Simulation summary

LiMnF4·H2O (#62) by r2SCAN+U (remark: without LO-TO splitting) => ω_max(Γ) 3749 cm-1
ordered Si0.5Ge0.5 (#156), +4.5% biaxial strain parallel to (0001), zero out-of-plane strain by r²SCAN (remark: without LO-TO splitting) => ω_max(Γ) 395 cm-1; vs measured: Si0.5Ge0.5 (diamond-type random alloy, Fd-3m): highest zone-centre phonon = 490 cm⁻¹ (film, 300 K, Raman scattering)
Pt4Zn3Al (I4/mmm) by SevenNet-0 (machine-learned potential) (remark: without LO-TO splitting) => ω_max(Γ) 288 cm-1
Sr2MgWO6 (#225) by r²SCAN (remark: has imaginary modes; without LO-TO splitting) => ω_max(Γ) 873 cm-1; vs measured: Sr2MgWO6 (I4/m): highest zone-centre phonon = 857 cm⁻¹ (powder, Raman)
ordered Mg0.2Cd0.8O (#87), (100) biaxial strain, ε = +2% by HSE06 (remark: without LO-TO splitting) => ω_max(Γ) 459 cm-1
ordered Zr0.6Ti0.4N (#71) by PET-MAD-S 1.6 (machine-learned potential) (remark: without LO-TO splitting) => ω_max(Γ) 536 cm-1
HfPd2In (#123), uniaxial strain ε = +1.5% along [100] by r²SCAN (remark: without LO-TO splitting) => ω_max(Γ) 164 cm-1
Li2Ti4O9 (#12) by r2SCANh (remark: without LO-TO splitting) => ω_max(Γ) 959 cm-1